compound; space group; system; functional; remark; result; lab value
CaCu2AgZn2; P-3m1; -; HSE03; -; frequency of the lowest Γ-point optical mode (negative values denote imaginary frequencies) 78.09 cm⁻¹; -
InGa2B2Bi5; R3m; -; DFT (PBEsol); -; volume 28.1 Å3/atom; -
film of Si3N4(0001) (P63/m) on CdCl2(0001) (R-3m); -; -; r²SCAN+rVV10; -; "ideal work of separation 0.278 J/m²; smallest cross-interface atomic separation 2.95 Å; potential step due to the interface dipole 0.752 eV"; -
2-MnP4; -; carbon on the phosphorus site, site 2i at 0.4 0.3 0.96, in the growth that favours it most; r²SCAN with HSE06 band edges; -; "formation energy E_f of the defect with charge 0 for a Fermi level at the top of the valence band 2.69 eV; formation energy E_f of the defect with charge -1 for a Fermi level at the top of the valence band 2.73 eV"; -
B20 RhSn (1 1 0); -; top layer Sn, then RhSn; r2SCAN meta-GGA; -; mean tensile surface stress (τ_11 + τ_22)/2 2.7 N/m; -
IrPt2; P-3m1; -; r2SCAN meta-GGA; -; shortest Ir–Pt distance 2.73 Å; -
Ag2CdGeSeTe3; Cm; +2% uniaxial strain along [100]; r2SCAN meta-GGA; -; frequency of the lowest Γ-point optical mode (negative values denote imaginary frequencies) 27.09 cm⁻¹; -
IrPd3Sn4; Pm; -; r2SCAN meta-GGA; -; incompressibility 121 GPa; -
CuPtO4; P21/c; -; r²SCAN+U; -; "zz component of the Cu electric-field-gradient tensor in its principal axis system -3.38 ×10²¹ V/m²; η_Q(Cu) 1; Cu quadrupolar coupling constant C_Q (absolute value) 18.0 MHz; frequency of the uppermost Cu NQR line 10.4 MHz"; -
Rb2PbUS4; P2/m; -; r²SCAN+rVV10; -; E(VB) − E(VB−1) in the spin channel of the valence-band maximum 0.31 eV; -
TiNi3Si4; Pm; neutral silicon vacancy defect (site 2 of 4), 32-atom cell; r²SCAN+rVV10; -; DOS within ~0.4 eV of E_F 0.513 states/eV per atom; -
BaTiS3; Cc; -; r²SCAN shifted to the HSE06 gap; -; "refractive index extrapolated to infinite wavelength 2.83; high-frequency dielectric constant 8.03; index of refraction n for 589 nm light 3.12; optical birefringence (λ → ∞) 0.355; birefringence at a wavelength of 589 nm 0.573; photon energy at which the direct absorption coefficient reaches 1 μm⁻¹ 1.55 eV"; "BaTiS3 (P63/mmc): refractive index 3.37 (along c, polarised FTIR with ellipsometry); BaTiS3 (P63cm): size of the birefringence 0.8 (at 4000 nm, polarised FTIR reflectance with ellipsometry)"
Ni2IrPd; P4/mmm; -; r2SCAN meta-GGA; -; "⟨q_Bader⟩(Ni) 0.30 e; ⟨q_Bader⟩(Ir) -0.32 e; ⟨q_Bader⟩(Pd) -0.28 e"; -
Fr5TlBr6; C2/m; -; r²SCAN+rVV10; -; "Tl 6s PDOS per atom integrated over occupied states 2.0; VBM-referenced center of mass of the occupied Tl 6s partial DOS -3.21 eV; Tl 6p PDOS per atom integrated over occupied states 0.8; Br 4p PDOS per atom integrated over occupied states 5.7; VBM-referenced center of mass of the occupied Br 4p partial DOS -0.84 eV"; -
Ru3Ni; Pmm2; -; MACE-MPA-0 (machine-learned potential); -; incompressibility 297 GPa; -
Y6PtSb2; P-62m; -; r²SCAN+rVV10; -; calculated band gap including spin-orbit coupling 0.00 eV; -
ordered InBr0.8Cl0.2; R-3m; -; r²SCAN+rVV10; -; "shortest In–Cl distance 3.16 Å; shortest In–Br distance 3.27 Å"; -
In2S; P31m; -; r2SCAN meta-GGA; -; "cell parameter a 6.696 Å; cell length c 5.940 Å; ρ_calc 5.652 g/cm3; mean distance to the closest neighbouring atom 2.748 Å; min. internuclear distance 2.691 Å"; In2S (phase not stated): density 5.87 g/cm³
PrTeCl; P4/nmm; -; HSE06 hybrid DFT; -; "high-frequency dielectric constant 7.68; index of refraction 2.77; n_max − n_min 0.275; below-bandgap Fresnel reflectance 0.221; electronic polarisability 13.6 Å³ per formula unit"; -
Hf2IrAu; P4/mmm; -; r2SCAN meta-GGA; -; "hafnium 5d density of states at the Fermi energy per eV per hafnium atom 0.81; iridium 5d density of states at the Fermi energy per eV per iridium atom 0.68; gold 5d density of states at the Fermi energy per eV per gold atom 0.12"; -
Ba2LaRuO6; P-1; at 16 GPa; r2SCAN meta-GGA; not the ground state; largest atomic spin magnetic moment 1.752 Bohr magnetons; Ba2LaRuO6 (P-1) at ambient pressure: ordered moment 1.96 μB (powder, for Ru, neutron diffraction)
BaSi7N10; Pc; at 600 K; r2SCAN meta-GGA; -; "phonon thermal conductivity 4.1 W m⁻¹ K⁻¹; lattice contribution to thermal conductivity in the isotopically pure limit 4.1 W m⁻¹ K⁻¹; lattice contribution to the thermal conductivity with 100 nm grains 3.6 W m⁻¹ K⁻¹; thermal diffusivity due to phonons 1.4 mm²/s; constant-volume heat capacity 2.90 MJ/(m³ K); heat-capacity-weighted anharmonic phonon linewidth as a percentage of frequency 1.3"; -
LiBa4Sb3O12; Im-3m; -; r2SCAN meta-GGA; -; "modulus of rigidity (G) 79.4 GPa; E-modulus 195 GPa; Poisson ratio (ν) 0.23; ρ_calc 6.61 g/cm3; bulk modulus 119 GPa; A^U 0.09"; -
Zr5In (0 1 0); Cmmm; 20.4 Å film; vdW-DF3-opt2; doubtful: it includes the strain energy of another functional's geometry; surface energy per unit area 1.88 J/m²; -